First-principles data

We ran r²SCAN+rVV10 on ThSb2 [P4/nmm] and found that its volume per atom is 29.4 Å3/atom. In experiments on ThSb2 (P4/nmm), the volume is 28.97 Å³/atom (diffraction).
We ran time-dependent LDA on IrMnS4 [P21/c] and found that its TDDFT principal electron energy-loss peak position is 25.3 eV.
We ran r2SCAN on BeNi2P [Fm-3m] and found that its theoretical density is 6.78 g/cm^3, its decomposition energy (negative if stable) is 149 meV/atom, its cohesive energy of the solid is 4.45 eV atom⁻¹ and its Fermi-level density of states is 0.38 per eV per atom.
We ran PBEsol on SnZnN2 [R3m] and found that its cell length a is 3.383 Å and its lattice parameter c is 16.38 Å.
When Mg2Li4ON2 [P3m1] is calculated with r²SCAN+rVV10 with independent particles and HSE06's gap, where absorption reaches 1 per μm, the photon energy at which the absorption coefficient reaches 1 μm⁻¹ is 2.34 eV.
When VMnKO4 [Cmcm] is calculated with r²SCAN+U, the maximum on-site magnetic moment is 4.11 μ_B, the saturation magnetisation μ_0M_s is 0.00 T and the energy gain of the FM state over the most stable alternative spin configuration is -5 meV per magnetic atom.
We ran optB88-vdW on an atomically thin sheet of ScSbSe2Te [R3m] (number of layers: 2) and found that its cleavage energy E_cl is 0.45 J/m^2.
We ran r2SCAN on 2H-WSe2 [P63/mmc] and found that its volume per atom is 21.8 Å3/atom. When it is measured, the volume is 20.26 Å³/atom (diffraction).
When MgCl2 [P-31m] is calculated with r2SCAN, the magnetization M is 0.00 Bohr magnetons per atom.
When ordered Mo3Si0.5Ge0.5 [Pm-3] is calculated with PBEsol, the theoretical density is 9.612 g/cm^3, the mean nearest-neighbour (NN) spacing is 2.503 Å, the cell length a is 4.889 Å, the Si–neighbour distance averaged over the 12 closest atoms is 2.729 Å and the Ge–neighbour distance averaged over the 12 closest atoms is 2.737 Å.
When Ti2NaCO2 [P-3m1] is calculated with r2SCAN, the electron-phonon resistivity at 300 K is 28.5 micro-ohm cm.
We ran r²SCAN+rVV10 on Pb5Pd8Na3 [Pm-3m] and found that its theoretical density is 10.95 g/cm^3, its cohesive energy of the solid is 3.64 eV atom⁻¹ and its Fermi-level density of states is 0.42 per eV per atom.
When CdHf(CN2)3 [P-6c2] is calculated with DD-r²SCANH with spin-orbit coupling, the excess of the smallest direct bandgap over the fundamental bandgap at the DD-r2SCANH level is 0.10 eV.
When Be3Pd2Rh [P4/mmm] is calculated with r2SCAN, the theoretical density is 8.69 g/cm^3, the cohesive energy of the solid is 4.83 eV atom⁻¹ and the Fermi-level density of states is 0.13 per eV per atom.
When the (0001) facet of BiAlV [P3112] (7.2 Å thick film) is calculated with vdW-DF-cx, the calculated band gap E_g is 0.00 eV.
We ran r²SCAN+rVV10, for the best-conducting or the mean polarisation on PdBr2F [Immm] and found that its energy of the first plasmon for the polarisation of highest conductivity or averaged over polarisations is 3.30 eV.
We ran r²SCAN+rVV10 on HeCs2PdI6 [Fm-3m] and found that its volume per atom is 37.6 Å3/atom.
When Al8Pd4Ce [I4/mmm] is calculated with PBE, the maximum on-site magnetic moment is 0.70 μ_B, the saturation magnetisation μ_0M_s is 0.00 T, the abs(P(E_F)) is 0.0 % and the energy gain of the FM state over the most stable alternative spin configuration is -1 meV per magnetic atom.
When EuGe2-type CaSi2 [P-3m1] is calculated with r2SCAN, the E_f is -0.41 eV atom⁻¹. Experimentally, CaSi2 (R-3m) has a formation enthalpy of -151 kJ/mol.
When Ge4Si [I41/a] is calculated with HSE06, the calculated direct gap E_g^dir is 1.57 eV. In experiments on Si0.2Ge0.8 (hexagonal (lonsdaleite, 2H) random alloy, P63/mmc), the band gap is 0.57 eV (nanostructure, 4 K, photoluminescence).
We ran r2SCAN on CsRh2As2 [I4/mmm] and found that its minimum over directions of the r2SCAN phonon-limited resistivity ρ at 300 K is 16.22 micro-ohm cm.
When AlGaAu [P4/nmm] is calculated with r2SCAN, the volume per atom is 18.4 Å3/atom.
We ran HSE06 on CuW3TeI5 [P-1] and found that its calculated direct gap E_g^dir is 2.20 eV.
When hawleyite (CdS) is calculated with PBE0, the calculated band gap E_g is 2.86 eV. Experiment gives it a band gap of 2.4 eV (zincblende, 300 K, direct).
When PdSrBaH4 [Pnma] is calculated with r2SCAN, the optical dielectric constant calculated with r2SCAN is 6.22.
We ran PBEsol on ScLaAs2 [P4/mmm] and found that its theoretical density is 5.627 g/cm^3, its mean nearest-neighbour (NN) spacing is 2.896 Å, its Sc–neighbour distance averaged over the 6 closest atoms is 2.909 Å and its La–neighbour distance averaged over the 6 closest atoms is 2.909 Å.
When PbRbCl3 [Pnma] is calculated with r²SCAN+rVV10, the calculated band gap E_g is 4.20 eV.
When ordered SrGa1.5Al2.5 [P2] (pressure: 1 GPa) is calculated with PBE+D3(BJ), the DOS within ~0.2 eV of E_F is 0.224 states/eV per atom.
When SnS with 10% SnSe, doped with 10^17 cm⁻³ Li, grown at 400 °C with anion share 1 is calculated with r²SCAN (remark: an upper limit), the common logarithm of the compensating charge per cubic centimetre is 12.
When Ta2O5 [I4/mmm] is calculated with r2SCAN, the theoretical density is 7.40 g/cm^3, the decomposition energy (negative if stable) is 38 meV/atom and the cohesive energy of the solid is 7.35 eV atom⁻¹. Measurements on Ta2O5 (phase not stated) find a density of 8.2 g/cm³ (given as specific gravity). Measurements on Ta2O5 (rhombic) find a cohesive energy of 7.1745 eV per atom (0 K).
When PbMnAs [P4/nmm] is calculated with PBE, the theoretical density is 8.46 g/cm^3, the decomposition energy (negative if stable) is 143 meV/atom, the cohesive energy of the solid is 3.29 eV atom⁻¹ and the Fermi-level density of states is 0.51 per eV per atom.
When Cs2LiAlCl6 [Fm-3m] is calculated with r2SCAN, the volume per atom is 25.8 Å3/atom.